First-principles data

* monoclinic TiO2 (C2/c): HSE06 hybrid DFT calculated direct gap Eg,dir 5.227 eV; vs lab value: TiO2 (anatase, I41/amd): smallest direct gap 3.98 eV (experiment quoted from earlier work)
* tetragonal InGa2P3 (I-4m2), in the InGa2As3 lattice: PBE+D3(BJ) calculated direct gap Eg,dir 0.317 eV